Simulation summary

r2SCAN meta-GGA predicts that zinc-blende ZnSe (F-43m) has an atomic volume of 22.8 Å³/atom. In the lab, ZnSe (F-43m) shows a volume of 22.76 Å³/atom (diffraction).
r2SCAN meta-GGA predicts that Cs1 P3 Rh4 (P4/mmm) has an atomic volume of 19.1 Å³/atom.
DFT-LDA gives TiWCuAl (F-43m) an atomic volume of 14.0 Å³/atom.
r2SCAN meta-GGA gives Ga1 Pd1 Pt2 (P4/mmm) an atomic volume of 14.8 Å³/atom.
r2SCAN meta-GGA gives Mn13ZnSi21P (C2) an atomic volume of 11.7 Å³/atom.
r2SCAN meta-GGA gives AcRh6GaGe3 (P-6m2) an atomic volume of 16.1 Å³/atom.
MACE-MPA-0 (machine-learned potential) gives wurtzite ZnO (uniaxial strain ∥ [0001]: +2.25%) an atomic volume of 12.5 Å³/atom. Measurements on unstrained ZnO (P63mc) find a volume of 11.90 Å³/atom (293 K, diffraction).
GFN1-xTB (tight binding) gives zinc-blende AlP (under 2 GPa) an atomic volume of 20.9 Å³/atom.
r2SCAN0 predicts that F6 Na1 Ta1 (I4/m) has an atomic volume of 17.8 Å³/atom.
r2SCAN+U predicts that Cs2 N4 Ni1 O12 (P-1) has an atomic volume of 15.9 Å³/atom.
DFT (PBE) gives rock-salt ZrN (Fm-3m) an atomic volume of 12.2 Å³/atom. Experimentally, it has a volume of 11.99 Å³/atom (diffraction).
r2SCAN+U+rVV10 predicts that Mn1 O4 V1 (C2/m) has an atomic volume of 11.9 Å³/atom.
DFT-LDA predicts that 6H-CdI2 (P3m1) has an atomic volume of 33.4 Å³/atom. In the lab, CdI2 (R-3m) shows a volume of 35.47 Å³/atom (diffraction).
DFT-LDA predicts that Al1 Li1 Si1 (F-43m) (under 2.5 GPa) has an atomic volume of 16.0 Å³/atom. Measurements on Al1 Li1 Si1 (F-43m) at ambient pressure find a volume of 17.38 Å³/atom (diffraction).
GFN1-xTB (tight binding) gives diamond-cubic Ge an atomic volume of 24.4 Å³/atom. When it is measured, the volume is 22.64 Å³/atom (298 K, diffraction).
r2SCAN+rVV10 predicts that C1 Cl4 Hf4 N1 (P2/m) has an atomic volume of 17.5 Å³/atom.
r2SCAN+rVV10 gives Na2 Se3 Zr1 (C2/m) an atomic volume of 23.5 Å³/atom. Measurements on it find a volume of 23.81 Å³/atom (diffraction).
r2SCAN meta-GGA predicts that Cl4 Mn1 Tl1 (R-3) has an atomic volume of 27.0 Å³/atom.
r2SCAN meta-GGA predicts that tetragonal KN3 (I4/mcm) has an atomic volume of 16.3 Å³/atom. In experiments on it, the volume is 16.62 Å³/atom (diffraction).
r2SCAN+U gives Ba2CeMoO6 (I4/m) an atomic volume of 15.4 Å³/atom.
r2SCAN+rVV10 gives Ac2 Ca1 Te7 (Cmmm) an atomic volume of 34.2 Å³/atom.
DFT (PBE) predicts that La3Al2Ge2 (Immm) has an atomic volume of 26.3 Å³/atom.
r2SCAN meta-GGA gives Co3 Li1 Si2 (P-3m1) an atomic volume of 10.1 Å³/atom.
r2SCAN+rVV10 gives KMo3As3 (P63/m) an atomic volume of 22.8 Å³/atom.